DFT results

carbon disulfide (space group P42/mnm), at 1.5 GPa by PET-MAD-S 1.6+D3(BJ) (machine-learned potential) (remark: without LO-TO splitting) → highest Γ-point phonon frequency 1531 1/cm; vs observed: CS2 (Cmce) at ambient pressure: highest zone-centre phonon = 1530 cm⁻¹ (ATR infrared)
CaZn11Ge (space group C2/m) by r2SCAN meta-GGA → principal component of the electric field gradient at the calcium site 1.02 ×10²¹ V/m², η of the EFG at Ca 0.09, Ca quadrupolar coupling constant CQ (absolute value) 1.01 MHz, highest zero-field quadrupole resonance frequency of the Ca nuclei 0.216 MHz, principal component of the electric field gradient at the germanium site -3.69 ×10²¹ V/m², η of the EFG at Ge 0.44
Sn4CdSeTe4 (space group I4mm) by r2SCAN meta-GGA → lowest zone-center optical phonon frequency (negative if imaginary) -74.59 1/cm
KLiTlAs (space group R3m) by HSE06 hybrid DFT (remark: doubtful) → electron band mass 0.31 mₑ
thallium indium disulfide-II by r2SCAN+rVV10 → volumetric mass density 6.69 g/cm3, energy relative to competing phases -27 meV atom⁻¹, E_coh 3.50 eV per atom
ZnGeAsP (space group Cc), temperature: 300 by r2SCAN meta-GGA → highest principal lattice thermal conductivity (LTC) at 300 K from an r2SCAN phonon BTE calculation 23.76 W/(m K), isotope-pure κph at T = 300 K, averaged over directions (BTE, r2SCAN) 22.89 W/(m K), four-phonon scattering fraction for heat-carrying modes at 300 K from the Boltzmann transport equation with r2SCAN 7.0 %, phonon mean free path at 50% cumulative lattice thermal conductivity at 300 K (BTE, r2SCAN) 246.1 nm, a-axis lattice thermal conductivity at 300 K (r2SCAN, phonon BTE) 21.99 W/(m K), lattice contribution to the thermal conductivity along b at 300 K (Boltzmann transport, r2SCAN meta-GGA) 20.92 W/(m K)
gallium telluride (space group R3m) by HSE06 + spin-orbit coupling → intrinsic electrical conductivity in the a direction divided by the relaxation time at 600 K 0.00078 ×10¹⁸ per Ω m s, intrinsic electrical conductivity in the a direction divided by the relaxation time at 900 K 0.024 ×10¹⁸ per Ω m s, ratio of c-axis electrical conductivity to relaxation time at 600 K without doping 0.0015 ×10¹⁸ per Ω m s, ratio of c-axis electrical conductivity to relaxation time at 900 K without doping 0.042 ×10¹⁸ per Ω m s
NiCu2S3 (space group Imm2) by r2SCAN meta-GGA → ΔHf -0.34 eV per atom
PdRh2Ni7 (space group P-1) by r2SCAN meta-GGA → magnetic moment 0.76 μB per atom
PuCa4H10 (space group R-3m) by r2SCAN meta-GGA → size of the spin moment per plutonium atom with spin-orbit interaction included 4.28 μB, net spin moment with SOC 5.77 μB per formula unit
Pr2GeBrCl (space group P3m1) by r2SCAN+rVV10 shifted to the HSE06 gap → index of refraction at 589 nm for light polarized perpendicular to the c-axis 1.67, nc(589 nm) 3.38
Zn3Zr2 (space group P4/mbm), neutral Zr self-interstitial (Zr_i), 30-atom cell, Zr-rich by HSE06 hybrid DFT (remark: doubtful: it includes the strain energy of another functional's geometry) → E_form 1.76 eV
BaCa2P2 (space group P-3m1) by r2SCAN+rVV10 shifted to the HSE06 gap → computed absorption edge offset above Eg 0.09 eV, optical absorption edge at 10 μm⁻¹ (direct transitions only) 2.72 eV, direct absorption coefficient at 589 nm 0.00 per μm, ideal PCE at 0.5 μm absorber thickness (direct transitions only) 16.4 %
Sr2PdZn5 (space group Cmcm) by r2SCAN meta-GGA → 4d-projected local density of states at the Fermi level per eV per strontium atom 0.69, 4d-projected local density of states at the Fermi level per eV per palladium atom 0.14, 3d-projected local density of states at the Fermi level per eV per zinc atom 0.006
W-Al-Ta metallic glass (18 at.% Al and 7 at.% Ta, balance W) by r2SCAN meta-GGA (remark: a learned potential made the glass; some cells are partly ordered) → harmonic lattice specific heat CV at 100 K 0.104 kJ/(kg K), harmonic lattice specific heat CV at 150 K 0.128 kJ/(kg K), harmonic lattice specific heat CV at 200 K 0.140 kJ/(kg K), harmonic lattice specific heat CV at 250 K 0.147 kJ/(kg K), harmonic lattice specific heat CV at 300 K 0.150 kJ/(kg K), harmonic lattice specific heat CV at 400 K 0.155 kJ/(kg K)
MnInO3 (space group P63/mmc), at 3 GPa by HSE06 hybrid DFT → lowest zone-center optical phonon frequency (negative if imaginary) -226.8 1/cm
Ru3NiGd2 (space group R-3m) by r2SCAN meta-GGA → magnetization 1.53 T, Fermi-level spin polarization -17 %
Ag2Cu9Ca (space group R-3m) by r2SCAN meta-GGA → ε2^inter(3 eV) 8.7, ε2^inter(5 eV) 3.5
Ta3Ti3C4Si2 (space group P3m1) by r2SCAN meta-GGA → phonon-induced electrical resistivity parallel to the basal plane at 300 K 22.53 μΩ cm, phonon resistivity ρph parallel to c at T = 300 K 54.98 μΩ cm, EPC constant λ 0.453, electron mean free path λ (300 K) 6.421 nm
ordered FrCs1.5Rb0.5H3 (space group Cm) by HSE06 hybrid DFT → computed direct band gap 3.132 eV
αII-vanadyl phosphate by r2SCAN+rVV10 → elastic constant C11 209 GPa, elastic constant C12 17.8 GPa, elastic constant C13 25.6 GPa, elastic constant C33 50.7 GPa, elastic constant C44 40.7 GPa, elastic constant C66 82.3 GPa
CrFeMgO4 (space group P4122), at 300 K by r2SCAN+U → lattice thermal conductivity along the a axis within a single 100 nm grain 14 W/(m K), intragrain lattice thermal conductivity along b for a grain size of 100 nm 14 W/(m K), lattice thermal conductivity along the c axis within a single 100 nm grain 14 W/(m K)
B2 nickel monoaluminide (space group Pm-3m) by LAK → volume 12.1 Å^3/atom; vs observed: volume = 11.96 Å³/atom (diffraction)
InP(110) on a CuAlSe2(101) substrate by r2SCAN+rVV10 with HSE06 band edges → valence band offset Ev(InP) − Ev(CuAlSe2) 0.0430 eV, conduction band offset Ec(InP) − Ec(CuAlSe2) -0.885 eV
Ba4Sr4Cu5Co3O24 (space group P1) by HSE06 hybrid DFT → computed band gap 0.00 eV
K3NO4 (space group Pnma) by r2SCAN meta-GGA → elastic constant C44 24.5 GPa, elastic constant C55 23.6 GPa, elastic constant C66 26.6 GPa
InZn5Ca6 (space group Cmmm) by r2SCAN meta-GGA → ΔHf -0.29 eV per atom
Sc3Ru3As2P (space group P-62m) by r2SCAN meta-GGA → mean imaginary part of the interband dielectric function from 800 to 2500 nm 11
AgMnCaP (space group P4/nmm) by r2SCAN meta-GGA → D(EF) 0.57 per eV per atom
ordered Cd0.25Mg0.75S0.625Te0.375 (space group P3m1), -1% biaxial strain in the (0001) plane by r2SCAN meta-GGA → electron band mass 0.29 mₑ
B2 iron rhodium (space group Pm-3m) by r2SCAN meta-GGA → one-dimensional rms displacement of Fe atoms at 0 K 0.040 Å, one-dimensional rms displacement of Rh atoms at 0 K 0.034 Å
InPt5Ni2La2 (space group P4/mbm) by r2SCAN meta-GGA → ρ × λ (worst axis) 24.9 ×10⁻¹⁶ Ω m²